r²SCAN run on Sc3Pt2Ga9 (Immm) finished: distance to the convex hull = 57 meV per atom, cohesive energy (E_coh) = 4.15 eV atom⁻¹, density of states at the Fermi level = 0.32 per eV per atom, band value of the electronic specific heat coefficient = 10.4 mJ/(mol K²), density = 8.04 g cm⁻³, formation enthalpy with spin-orbit coupling = -0.646 eV atom⁻¹
r²SCAN run on Hf11Ni4Zn9 (Cmmm) finished: distance to the convex hull = 3 meV per atom, cohesive energy (E_coh) = 4.58 eV atom⁻¹, density of states at the Fermi level = 0.47 per eV per atom, band value of the electronic specific heat coefficient = 26.6 mJ/(mol K²), density = 11.4 g cm⁻³, formation enthalpy with spin-orbit coupling = -0.340 eV atom⁻¹
PBEsol+DMFT run on In2V2O7 (C2/m), (110) surface, 15.4 Å film finished: Sommerfeld coefficient γ = 18.63 mJ/(mol K²)
r²SCAN run on strontium aluminum niobate (Sr2AlNbO6) (Fm-3m) finished: constant-volume heat capacity at 50 K = 30 J/(mol K), constant-volume heat capacity at 100 K = 82 J/(mol K), constant-volume heat capacity at 200 K = 154 J/(mol K), constant-volume heat capacity at 298 K = 192 J/(mol K), constant-volume heat capacity at 600 K = 231 J/(mol K), constant-volume heat capacity at 1000 K = 243 J/(mol K)
r²SCAN run on Ga2SiF6 (Pnnm) finished: constant-volume heat capacity at 50 K = 63.9 J/(mol K), constant-volume heat capacity at 100 K = 100.8 J/(mol K), constant-volume heat capacity at 200 K = 152.1 J/(mol K), constant-volume heat capacity at 298 K = 180.9 J/(mol K), constant-volume heat capacity at 600 K = 210.6 J/(mol K), constant-volume heat capacity at 1000 K = 219.6 J/(mol K)
PBEsol+DMFT run on ZrTiC (C2/m) finished: Sommerfeld coefficient γ = 5.028 mJ/(mol K²)
PBEsol+DMFT run on SrNiIn3 (Fmm2) finished: Sommerfeld coefficient γ = 7.110 mJ/(mol K²)
r²SCAN run on SrPt5Au7 (Imm2) finished: distance to the convex hull = 39 meV per atom, cohesive energy (E_coh) = 4.40 eV atom⁻¹, density of states at the Fermi level = 0.45 per eV per atom, band value of the electronic specific heat coefficient = 13.8 mJ/(mol K²), density = 17.01 g cm⁻³, formation enthalpy with spin-orbit coupling = -0.230 eV atom⁻¹
PET-OMAD-S (machine-learned potential) run on AlPO4 (Cmcm) finished: lowest Γ-point phonon frequency excluding acoustic modes (imaginary reported as negative) = 218.8 1/cm, average linear thermal expansion coefficient at 300 K = 10.63 ppm/K, heat-capacity-weighted average of the mode Grüneisen parameters at 300 K = 1.346, Cp(300 K) = 93.30 J/(mol K), entropy (298.15 K) = 69.96 J/(mol K) [measured: AlPO4 (P3121): standard entropy 90.78 J/(mol K) (298.15 K, evaluated compilation); AlPO4 (high cristobalite, cubic, F-43m): linear thermal expansion coefficient 1.93 10⁻⁶/K (above transition at 202 C, high-temperature XRD); AlPO4 (phase not stated): heat capacity 93.2 J/(mol K) (single crystal, 298 K); AlPO4 (α-quartz type, P3121): Grüneisen parameter 0.608 (298 K, ultrasonic pulse)]
r2SCAN+rVV10 run on CsUTiSe5 (Pmma) finished: distance to the convex hull = 1 meV per atom, cohesive energy (E_coh) = 4.56 eV atom⁻¹, density of states at the Fermi level = 0.36 per eV per atom, band value of the electronic specific heat coefficient = 6.80 mJ/(mol K²), density = 6.16 g cm⁻³, formation enthalpy with spin-orbit coupling = -1.418 eV atom⁻¹
r²SCAN run on Sc2CoSn2 (C2/m) finished: distance to the convex hull = 59 meV per atom, cohesive energy (E_coh) = 4.36 eV atom⁻¹, density of states at the Fermi level = 0.44 per eV per atom, band value of the electronic specific heat coefficient = 5.15 mJ/(mol K²), density = 6.28 g cm⁻³, formation enthalpy with spin-orbit coupling = -0.505 eV atom⁻¹
r²SCAN run on Y2Zn6Ge3 (P-62m) finished: distance to the convex hull = 12 meV per atom, cohesive energy (E_coh) = 3.05 eV atom⁻¹, density of states at the Fermi level = 0.15 per eV per atom, band value of the electronic specific heat coefficient = 4.0 mJ/(mol K²), density = 6.68 g cm⁻³
r²SCAN run on Sr2AgZn3Si4 (P-4m2) finished: distance to the convex hull = 70 meV per atom, cohesive energy (E_coh) = 3.24 eV atom⁻¹, density of states at the Fermi level = 0.32 per eV per atom, band value of the electronic specific heat coefficient = 7.7 mJ/(mol K²), density = 5.08 g cm⁻³
r²SCAN run on SrAlSiN3 (P21) finished: vibrational entropy S_vib at T = 50 K = 4.2 J/(mol K), vibrational entropy S_vib at T = 100 K = 18.6 J/(mol K), vibrational entropy S_vib at T = 200 K = 54.6 J/(mol K), vibrational entropy S_vib at T = 298 K = 88.2 J/(mol K), vibrational entropy S_vib at T = 600 K = 169.8 J/(mol K), vibrational entropy S_vib at T = 1000 K = 240.0 J/(mol K)
r²SCAN run on B20 ruthenium monosilicide (RuSi) finished: mean atomic volume Vat (T = 300 K) = 13.10 Å³/atom, ρ(300 K) = 8.18 g cm⁻³, bulk modulus K0 in the static approximation = 222 GPa, incompressibility at 0 K = 219 GPa, incompressibility at 300 K = 215 GPa, Cp(300 K) = 43.2 J/(mol K) [measured: density 8.3 g/cm³ (cubic, T^4)]
r²SCAN run on NbSb3O8 (Pc) finished: vibrational entropy S_vib at T = 50 K = 19 J/(mol K), vibrational entropy S_vib at T = 100 K = 64 J/(mol K), vibrational entropy S_vib at T = 200 K = 161 J/(mol K), vibrational entropy S_vib at T = 298 K = 244 J/(mol K), vibrational entropy S_vib at T = 600 K = 424 J/(mol K), vibrational entropy S_vib at T = 1000 K = 570 J/(mol K)